orthorhombic CrIr2 in Fmmm, #69 was studied in HSE06 hybrid DFT, where its E_form equals 0.2 eV per atom.

orthorhombic K2HfTeSe2 in Cmcm, #63 was studied in r2SCAN+rVV10 shifted to the HSE06 gap, where its theoretical absorption threshold measured from the band-gap energy equals 0.47 eV, its direct-transition absorption onset at α = 10 × 10⁴ cm⁻¹ equals 2.38 eV, its α_direct at λ = 589 nm equals 0.77 per μm and its maximum theoretical PV efficiency for a 0.5-micrometer-thick absorber (direct absorption only) equals 18.0 %.

B1 strontium oxide (strained +3.6% in shear between [001] and [110]) was studied in DFT (PBEsol), where its theoretical minimum direct band gap equals 3.199 eV. As measured, SrO (Fm-3m) has a smallest direct gap of 5.79 eV (at X, at an unstated temperature, by optical measurements, on a single crystal).

Within r2SCAN meta-GGA, tetragonal Mg2RhPd in P4/mmm, #123 is found to have a CIE L* of 83, an a* coordinate in CIELAB color space of 1, a CIELAB b* of 8 and a C* of 8.

Within r2SCAN+D3(BJ), orthorhombic Pt4Se3SO16 in Imm2, #44 is found to have a volume of 12 A^3/atom.

Within r2SCAN+rVV10, monoclinic BaP2 in P2_1/c, #14 is found to have a K/μ of 1.75, a compressional wave velocity of 4.22 km s⁻¹, a S-wave velocity V_S of 2.41 km s⁻¹, an average sound velocity of 2.67 km s⁻¹, a Debye temp. of 267 K and a minimum lattice thermal conductivity of 0.56 W/m-K.

Within r2SCAN meta-GGA, tetragonal EuPtGe3 in I4mm, #107 (remark: metallic, and in good metals electrons carry most of the heat) is found to have a K/μ of 2.54, a compressional wave velocity of 3.93 km s⁻¹, a S-wave velocity V_S of 2.00 km s⁻¹, an average sound velocity of 2.24 km s⁻¹, a Debye temp. of 245 K and a minimum lattice thermal conductivity of 0.60 W/m-K.

Within r2SCAN meta-GGA, rhombohedral AuAg6 in R-3m, #166 (under an applied pressure of 10 GPa) is found to have a density of states within about 0.2 eV of the Fermi energy of 0.256 states/eV per atom.

A (0001)-oriented surface of rhombohedral lithium nitrate in R-3c, #167 (terminated by half a plane of Li, with NO3 beneath, from the bulk band edges) was studied in r2SCAN meta-GGA, where its CBM depth below vacuum equals 3.0 eV.

Within r2SCAN+rVV10, monoclinic palladium bromide in C2/c, #15 (600 K) is found to have a median heat-carrier speed in the most thermally conductive direction of 1.2 km s⁻¹ and a median relaxation time of heat-carrying phonons along the highest-κ direction of 2.4 ps.

Bi3InSe6 in R3m was studied in r2SCAN+rVV10 and r2SCAN (remark: signs depend on the cell's orientation), where its piezo constant e15 equals -0.77 C/m², its piezo constant e22 equals 1.53 C/m², its piezo constant e31 equals -0.19 C/m² and its piezo constant e33 equals -0.14 C/m².

hexagonal ZnNiOS in P6_3mc, #186 was studied in r2SCAN meta-GGA, where its m*_DOS (electrons) equals 4.1 m_0, its CB effective density of states at room temperature equals 2.1e+20 cm⁻³, its energy offset of the next same-spin conduction band equals 0.00 eV, its effective mass of a hole (m*_h) equals 1.8 m_0, its hole density-of-states effective mass equals 4.5 m_0 and its valence-band effective DOS at room temperature equals 2.4e+20 cm⁻³.